Within DFT-r2SCAN, RhPt2Ag intermetallic (space group P4/mmm) is found to have a DOS at the Fermi level of 0.78 per eV per atom.

Within DFT-r2SCAN, ZnCr5Se8 (space group F-43m) is found to have a high-frequency edge of the phonon DOS of 282 cm-1, an average phonon wavenumber of 171 cm-1, a Debye temperature θ_D from the average phonon frequency of 328 K, a largest phonon DOS gap of 17 cm-1, a zero-point energy of 31.8 meV/atom and a constant-volume specific heat capacity at 298 K of 0.342 J/(g K).

the thallium technetium fluoride Tl3TcF7 (space group Cm) was studied in r²SCAN+rVV10, where its hole effective mass along the b axis equals 6.6 mₑ, its valence-band hole effective mass at an angle of 4° to the reciprocal axis c* equals 6.9 mₑ and its hole mass 4° off the a-axis equals 14 mₑ.

ZrFe4P2 (space group P42/mnm) was studied in DFT-r2SCAN, where its net magnetization equals 1.34 Bohr magnetons per atom.

Within r²SCAN+SOC, Ga2AlAsTe3 (space group Cm) (remark: The undoped crystal's own electrons and holes change the coefficient by 10 μV/K or more up to 10¹⁹ per cm³ at 600 K and up to 10¹⁹ at 900 K, and the second set's often at heavier doping and lower temperature too. Those values, of which some even have their sign reversed, hang on the gap, and on giving electrons and holes the same relaxation time. r2SCAN usually makes a gap too narrow. HSE06 gives these bands a gap of 0.75 eV) is found to have an undoped conductivity-to-relaxation-time ratio in the third most conductive principal direction at 300 K of 0.00031 ×10¹⁸ per Ω m s, an undoped conductivity-to-relaxation-time ratio in the third most conductive principal direction at 600 K of 0.053 ×10¹⁸ per Ω m s and an undoped conductivity-to-relaxation-time ratio in the third most conductive principal direction at 900 K of 0.34 ×10¹⁸ per Ω m s.

Within DFT-r2SCAN, TlSO3Cl (space group R-3m) (remark: has imaginary modes) is found to have a minimum phonon frequency (negative if imaginary) of -34 cm-1, a high-frequency edge of the phonon DOS of 1299 cm-1 and a highest zone-center longitudinal optical phonon frequency of 1299 cm-1.

Within MACE-MPA-0 (machine-learned potential), half-Heusler TmAuSn is found to have a volume of 24.7 Å^3/atom. When it is measured, the volume is 23.86 Å³/atom (diffraction).

Within DFT-r2SCAN, the titanium thallium oxide Ti6Tl2O (space group I4/mmm) is found to have a formation energy of -0.69 eV atom⁻¹.

Within r²SCAN+rVV10, CsS2 (space group I-42d) is found to have a distance to the convex hull of 37 meV/atom, a crystal binding energy relative to isolated atoms of 3.15 eV atom⁻¹ and a mass density of 3.11 g cm⁻³.

Within r²SCAN+rVV10, the Ta(110)/HfC(110) interface is found to have a film–substrate separation of 1.25 Å.

AgZn3GaS5 (space group P1) was studied in DFT-r2SCAN (remark: signs depend on the cell's orientation), where its second-harmonic generation coefficient d11 equals -14.5 pm/V, its second-harmonic generation coefficient d13 equals 5.30 pm/V, its second-harmonic generation coefficient d12 equals 5.06 pm/V, its second-harmonic generation coefficient d22 equals -1.69 pm/V, its second-harmonic generation coefficient d32 equals 1.52 pm/V and its second-harmonic generation coefficient d23 equals -0.82 pm/V.

Within DFT-r2SCAN, Ta4NbB6 (space group Cmmm) is found to have a (ρλ)_max (worst transport axis) of 15.0 ×10⁻¹⁶ Ω m².